DFT results

hexagonal Ti5AlSb3 in No. 193; r2SCAN; ΔHf -0.56 eV atom⁻¹
tetragonal Sr2CaPd4Sb3 in No. 115; r2SCAN; ε2 at 3 eV excluding the intraband (Drude) term 10; ε2 at 5 eV excluding the intraband (Drude) term 5.7
orthorhombic HoSnGe in No. 63; r2SCAN; rigidity modulus 45.9 GPa; Young modulus 114 GPa; Poisson ratio (ν) 0.24; D_calc 8.45 g/cm3; incompressibility K 70.0 GPa; AU 0.67
monoclinic Zn2HgSe2Te in No. 8, +0.75% shear, axes [100] and [010]; PBEsol (remark: without LO-TO splitting); highest-frequency Γ mode without LO–TO splitting 209 1/cm
Ga2Te5 in P4/mcc; r2SCAN+rVV10; D_calc 5.70 g/cm3; ΔE vs. competing phases 78 meV per atom; cohesive energy 2.86 eV atom⁻¹; electronic DOS g(EF) 0.34 per eV per atom; vs lab value: Ga2Te5 (tetragonal, I4/m): density = 5.85 g/cm³
orthorhombic Sn3CdO4 in No. 38; rVV10 (remark: without LO-TO splitting); highest-frequency Γ mode without LO–TO splitting 468 1/cm
Nb(110) on top of TiB(210); r2SCAN+rVV10; ideal work of separation 4.44 J/m2; Wad (capped at 2γ_metal) 4.44 J/m2; θc 38 deg; interfacial separation 1.79 Å
tetragonal thorium chloride in No. 88, conduction electrons; HSE06+SOC (remark: The electrons are so heavy that they may hop rather than move in bands, which the calculation assumes); Seebeck coefficient α for a doping density of 1e+18/cm³ at room temperature -799 μV K⁻¹; Seebeck coefficient α for a doping density of 1e+19/cm³ at room temperature -600 μV K⁻¹; Seebeck coefficient α for a doping density of 1e+20/cm³ at room temperature -402 μV K⁻¹; Seebeck coefficient α for a doping density of 1e+21/cm³ at room temperature -206 μV K⁻¹
zinc-blende gallium(III) antimonide, biaxial ε∥ = -3%, (110) plane; PBEsol; lowest Γ-point phonon frequency excluding acoustic modes (imaginary reported as negative) 225.9 1/cm; directionally averaged lattice thermal conductivity κL at room temperature 29.86 W m-1 K-1; isotopically pure lattice thermal conductivity κ_pure at room temperature, averaged over x, y and z 30.75 W m-1 K-1; vs lab value: unstrained GaSb (cubic, F-43m): thermal conductivity = 0.35 W/(cm K) (298 K)
CdGeN2 in Pna21, Fe on Ge's site, in equilibrium with the phases into which the crystal would decompose; r2SCAN with HSE06 band edges (remark: further charges may be stable); defect formation energy at the valence band maximum (q = +3) 0.04 eV; defect formation energy at the valence band maximum (q = +2) -0.18 eV; defect formation energy at the valence band maximum (q = +1) 0.67 eV; defect formation energy at the valence band maximum (q = 0) 1.94 eV; defect formation energy at the valence band maximum (q = -1) 3.60 eV
SrYbF5 in C2/c; HSE06; calculated minimum direct energy gap 6.58 eV
Al deposited on SiGe(001); r2SCAN; interfacial energy σ 0.924 J/m2
rhombohedral potassium iodate in No. 146; r2SCAN; powder SHG coefficient 8.77 pm/V; largest nonlinear optical coefficient d with fundamental and second harmonic polarised in the same direction 11.7 pm/V; Miller δ 0.757 pm/V
cuspidine (Ca4Si2O7F2), O interstitial, at the chemical potential limit most favorable to the defect; r2SCAN with HSE06 band edges; defect formation energy at the valence band maximum (q = +2) 0.93 eV; defect formation energy at the valence band maximum (q = +1) 1.21 eV; defect formation energy at the valence band maximum (q = 0) 2.21 eV; defect formation energy at the valence band maximum (q = -1) 5.43 eV; defect formation energy at the valence band maximum (q = -2) 7.92 eV
tetragonal LaAu2InSn in No. 129; r2SCAN; magnitude of e²qQ/h at the In site 99.0 MHz; max. NQR freq. (In) 16.5 MHz; EFG Vzz (Sn) 3.28 ×10²¹ V/m²; EFG asymmetry (Sn) 0.00
alpha-SnSe in Pnma, (011) surface, ending in Se over Sn, from the bulk band edges; HSE06; surface electron affinity χ 4.01 eV; vs lab value: SnSe (orthorhombic (GeS-type, Pnma)): surface electron affinity = 4.03 eV ((100) face, photoemission plus optical absorption)